Simulation summary

Task: estimate the r2SCAN + SOC result for Li2MgPb (No. 225) (remark: The undoped crystal's own electrons and holes change the coefficient by 10 μV/K or more up to 10²¹ per cm³ at 300 K, up to 10²¹ at 600 K and up to 10²¹ at 900 K, and the second set's often at heavier doping and lower temperature too. Those values hang on the overlap, and on giving electrons and holes the same relaxation time. r2SCAN can close a real gap. HSE06 gives these bands no gap).
Answer: intrinsic σ/τ at 300 K 450 ×10¹⁸ per Ω m s, intrinsic σ/τ at 600 K 460 ×10¹⁸ per Ω m s and intrinsic σ/τ at 900 K 460 ×10¹⁸ per Ω m s

Q: What does HSE06 give for V2GaC (No. 160)?
A: The computed band gap is 0.0 eV.

Q: What does r2SCAN+rVV10 give for CdSnSbP (No. 9)?
A: The bulk modulus K is 55 GPa.

Q: What does r²SCAN give for Zr3Co2Rh (Cmmm)?
A: The minimum Zr–Co interatomic distance is 2.78 angstrom and the minimum Zr–Rh interatomic distance is 2.80 angstrom.

Task: estimate the r2SCAN+U, scaled to measurement result for Ca5Mg4(AsO4)6 (I4122).
Answer: r2SCAN+U-derived photon energy of Mn(II) emission 1.94 eV

Task: estimate the r²SCAN result for GdTiO3 (No. 62).
Answer: magnetic moment per atom 1.2 μB/atom
Measurements on GdTiO3 (Pnma) find a saturation moment per atom of 1.216 μB (single crystal, 5 K, vibrating-sample magnetometry at 9 T).

Q: What does SevenNet-0 (machine-learned potential) give for Ca4Cu3Zn (No. 25)?
A: The E_f is -0.2 eV atom⁻¹.

Task: estimate the r²SCAN result for Sr2Rh2Cd (No. 71).
Answer: D(E_F) 0.56 per eV per atom

Q: What does r2SCAN+rVV10 give for CuCdMnPtO6 (No. 51)?
A: The modulus of rigidity (G) is 70 GPa and the elastic modulus is 190 GPa.

Q: What does r²SCAN give for a (131)-oriented GdNiSi2 surface (No. 63)?
A: The workfunction is 4.0 eV.

Q: What does r2SCAN+U give for MgSc2VO6 (P1)?
A: The T_C is 4.9 K, the magnetic transition temperature from mean-field theory (MFT) is 6.2 K, the Weiss constant θ is 6.2 K, the magnon band width is 4.4 meV, the magnon stiffness is 15 meV Å² and the magnetic exchange stiffness (A_ex) is 0.06 pJ/m.

Task: estimate the r2SCAN with HSE06 band edges result for In vacancy in Sr2InTaO6 (I4/m) (in the growth that favours it most) (remark: The perfect crystal gains by a distortion that a defect or a carrier set off in another calculation, so it is probably unstable at 0 K, and these numbers are for the undistorted form).
Answer: formation energy for E_F in the middle of the band gap 0.26 eV

Q: What does r²SCAN give for a (103)-oriented Sr5Ga2Ge surface (No. 140)?
A: The surface energy σ is 0.6 J/m^2.

Q: What does vdW-DF-cx give for CdCl2-type NiI2 (R-3m)?
A: The Ni spin magnetic moment m_s is 1.17 Bohr magnetons.
As measured, it has an ordered moment of 1.6 μB (for Ni, 4.2 K, neutron diffraction).

Task: estimate the r2SCAN with HSE06 band edges result for yttrium substituting for strontium in strontium lanthanum gallate (No. 107) (optimal growth conditions for forming the defect) (remark: further charges may be stable).
Answer: formation energy at the VBM for charge state +1 -2.62 eV and formation energy at the VBM for charge state 0 2.15 eV

Task: estimate the r2SCAN+rVV10 result for RbPuVS4 (No. 11).
Answer: energy above the hull (EAH) 58 meV per atom, atomization energy per atom 4.66 eV atom⁻¹, D_calc 4.69 g/cc and formation enthalpy with spin-orbit coupling -1.543 eV atom⁻¹

Task: estimate the r2SCAN+rVV10 result for C13H14ClN (No. 4).
Answer: electron effective mass 4.60 m₀

Task: estimate the r²SCAN result for La2PdN2 (No. 139).
Answer: electric field gradient V_zz at La 12.6 ×10²¹ V/m², asymmetry parameter of the electric field gradient at La 0.00, abs(C_Q) for La 62.5 MHz, position of the highest-frequency peak in the lanthanum NQR spectrum 13.4 MHz, electric field gradient V_zz at N 2.83 ×10²¹ V/m² and asymmetry parameter of the electric field gradient at N 0.00

Task: estimate the r2SCAN+rVV10 result for C12H13N5O5 (No. 4).
Answer: energy above the hull (EAH) 157 meV per atom, atomization energy per atom 4.99 eV atom⁻¹ and D_calc 1.64 g/cc

Q: What does r²SCAN give for a (001)-oriented Sc2MoO6 surface (No. 136) (13.9 Å thick film)?
A: The surface electron affinity χ is 2.5 eV.

Task: estimate the HSE06@PBE result for InAlSb2 (No. 160).
Answer: computed band gap 1.0 eV

Q: What does r²SCAN give for Mg3PtAu2 (No. 123)?
A: The temperature coefficient of resistivity at 300 K is 0.34 % per K, the specific electrical resistance at 77 K is 1.5 micro-ohm cm, the electrical resistivity ρ at 300 K of a 8 nm wire oriented along the most favourable of the three axes is 15 micro-ohm cm, the current-weighted carrier mean free path ℓ (300 K) is 16 nm, the Drude relaxation time at 300 K is 12 fs and the κ_el at 300 K from the Wiedemann–Franz relation is 110 W/m-K.

Task: estimate the r²SCAN result for NaLaCr2O8 (No. 119).
Answer: electron density-of-states effective mass 1.3 m₀, effective density of states in the conduction band at 300 K 3.9e+19 cm^-3, energy separation between the two lowest conduction bands 0.39 eV, hole mass 5.3 m₀, valence band DOS mass 7.0 m₀ and valence band effective density of states N_v at 300 K 4.6e+20 cm^-3

Task: estimate the r²SCAN result for LaNi3Sn2 (P-62m).
Answer: La 5d projected DOS at the Fermi level (states/eV per La atom) 0.70, La 4f projected DOS at the Fermi level (states/eV per La atom) 0.060, Ni 3d projected DOS at the Fermi level (states/eV per Ni atom) 0.59, Sn 5s projected DOS at the Fermi level (states/eV per Sn atom) 0.033 and Sn 5p projected DOS at the Fermi level (states/eV per Sn atom) 0.35